Simulation summary

compound  symmetry  system  theory  remark  result  observed
Ni$_{2}$ZnAs (nickel zinc arsenide)  P2$_{1}$/c, No. 14  -  r²SCAN  -  imaginary dielectric function ε$_{2}$ (interband only) at 0.5 eV 60; imaginary dielectric function ε$_{2}$ (interband only) at 0.75 eV 47; imaginary dielectric function ε$_{2}$ (interband only) at 1 eV 34; imaginary dielectric function ε$_{2}$ (interband only) at 1.25 eV 26; imaginary dielectric function ε$_{2}$ (interband only) at 1.5 eV 26; imaginary dielectric function ε$_{2}$ (interband only) at 2 eV 19  -
B$_{2}$PAs  I$\bar{4}$2d, No. 122  -  GGA-PBEsol  -  harmonic mean of the directional hole effective masses 0.261 mₑ  -
Pt14CuGe  Cmmm  -  r²SCAN  -  L* (CIELAB colour) 88; redness (a*) 0.00; b* value 6; CIELAB chroma C* 6  -
CuBO$_{3}$  Pmma, No. 51  -  r2SCAN+U+rVV10  -  ρ$_{calc}$ 4.54 g/cm³; energy relative to competing phases 179 meV atom⁻¹  -
TlPuBr$_{4}$ (thallium plutonium bromide)  C2/m, No. 12  -  r2SCAN+rVV10  -  local magnetic moment on Pu 4.80 Bohr magnetons  -
SrCaZnSbAs  Cmc21  at 600 K  r2SCAN+rVV10  -  grain-interior phonon thermal conductivity parallel to a at 100 nm grain size 1.1 W/mK; lattice thermal conductivity along the b axis within a single 100 nm grain 0.65 W/mK; lattice thermal conductivity κ$_{L}$ of an individual 100 nm crystallite along the c axis 0.84 W/mK  -
PtPd2Cu9  P4/mmm  neutral Cu vacancy (site 2 of 4), 48-atom cell, from the pure elements  r²SCAN  -  formation enthalpy 1.27 eV  -
Ba$_{2}$PaO$_{4}$ (barium protactinium oxide)  Pbam, No. 55  -  r²SCAN  -  centroid of the phonon DOS 227 1/cm; Debye temperature from the mean lattice vibrational frequency 435 K; widest gap in the phonon density of states 10 1/cm; vibrational zero-point energy 42.2 meV atom⁻¹; c$_{V}$(298 K) 0.271 kJ/(kg K)  -
Sr$_{6}$InCr(BO$_{3}$)$_{6}$  R$\bar{3}$, No. 148  -  HSE  -  calculated band-gap energy 5.43 eV  -
LaGaO3  Pm-3m  -  r2SCAN+D3(BJ)  -  atomic volume 11.6 A^3/atom  LaGaO3 (Pnma): volume 11.74 Å³/atom (diffraction)
monoclinic HfO2  P21/c  Mg on Hf's site  HSE  the host may rearrange around Mg_Hf(+1)  total magnetic moment in charge state +1 1 Bohr magnetons  -
intermetallic Ti$_{6}$AgBi$_{2}$  P$\bar{6}$2m, No. 189  -  r²SCAN  -  Ti 3d electron count per atom (filled states) 3.0; Ti 3d-band center vs. E$_{F}$ (occupied states) -1.24 eV; Ag 4d electron count per atom (filled states) 9.6; Ag 4d-band center vs. E$_{F}$ (occupied states) -6.01 eV; Bi 6s electron count per atom (filled states) 1.6; Bi 6s-band center vs. E$_{F}$ (occupied states) -11.96 eV  -
SrSnOTe  Pbcm, No. 57  -  r2SCAN+rVV10  -  electron band mass 0.50 mₑ  -
intermetallic SrAg$_{2}$(101)  Imma, No. 74  top layer Sr, then 2 Ag  r²SCAN  -  mean in-plane tensile surface stress 0.6 N/m  -
LiCa$_{3}$OsO$_{6}$ (lithium calcium osmium oxide)  R$\bar{3}$c, No. 167  -  r²SCAN  -  atomic volume 12.1 A^3/atom  volume 12.17 Å³/atom (290 K, diffraction)
Mg$_{2}$Sc$_{6}$O (magnesium scandium oxide)  Fm$\bar{3}$m, No. 225  -3% (110) biaxial strain  PET-OMat-S (machine-learned potential)  -  atomic volume 20.2 A^3/atom  -
a-In$_{2}$O$_{3}$-Ga$_{2}$O$_{3}$-ZnO-SnO$_{2}$ (molar ratio 42.1:16.7:25.4:15.9)  -  -  r2SCAN+rVV10  a learned potential made the glass; this method failed its lab check; its conductivities tend to be low  κ$_{AF}$ at 100 K 0.455 W/mK; κ$_{AF}$ at 150 K 0.596 W/mK; κ$_{AF}$ at 200 K 0.693 W/mK; κ$_{AF}$ at 250 K 0.759 W/mK; κ$_{AF}$ at 400 K 0.858 W/mK; κ$_{AF}$ at 500 K 0.888 W/mK  -
CoB (cobalt monoboride)  I4$_{1}$/amd, No. 141  -1% (001) biaxial strain  GGA-PBEsol  -  atomic volume 7.5 A^3/atom  unstrained CoB (Pnma): volume 7.86 Å³/atom (diffraction)
InGaSb$_{2}$ (indium gallium antimonide)  I$\bar{4}$2d, No. 122  -  HSE06+SOC  -  ratio of electrical conductivity to relaxation time at 300 K without doping 0.00045 ×10¹⁸ per Ω m s; ratio of electrical conductivity to relaxation time at 600 K without doping 0.052 ×10¹⁸ per Ω m s; ratio of electrical conductivity to relaxation time at 900 K without doping 0.30 ×10¹⁸ per Ω m s  -
Y$_{2}$RhTe (yttrium rhodium telluride)  R3m, No. 160  -  r2SCAN+rVV10  -  plasma energy 3.26 eV; square root of the mean-square Fermi velocity 4.10 ×10⁵ m/s; λ × ρ$_{0}$ 20.7 ×10⁻¹⁶ Ω m²; lowest plasma frequency ω$_{p}$ 3.06 eV; ω$_{p}$,max 3.35 eV; best-axis ρλ 17.6 ×10⁻¹⁶ Ω m²  -
jeppeite (potassium hexatitanate)  -  -  HSEsol  -  atomic volume 12.3 A^3/atom  volume 12.73 Å³/atom (diffraction)
Y5Al4  C2/m  (001) surface, ending in half a plane of Y over Al  r²SCAN  -  work function φ 3.06 eV  -
BaSr7Mo8O24  P2  -  r2SCAN+U shifted to the HSE06 gap  -  zero-frequency electronic refractive index 2.65; clamped-ion dielectric permittivity ε(∞) 7.03; long-wavelength birefringence 0.716; birefringence at 589 nm 1.242; direct optical absorption onset E$_{onset}$ at 1 μm⁻¹ 1.62 eV; calculated absorption onset relative to the band gap 0.49 eV  -
SrNiRuGe$_{2}$ (strontium nickel ruthenium germanide)  I$\bar{4}$m2, No. 119  -1.5% (001) biaxial strain  HSE  without LO-TO splitting  ω$_{max}$(Γ) 299 1/cm  -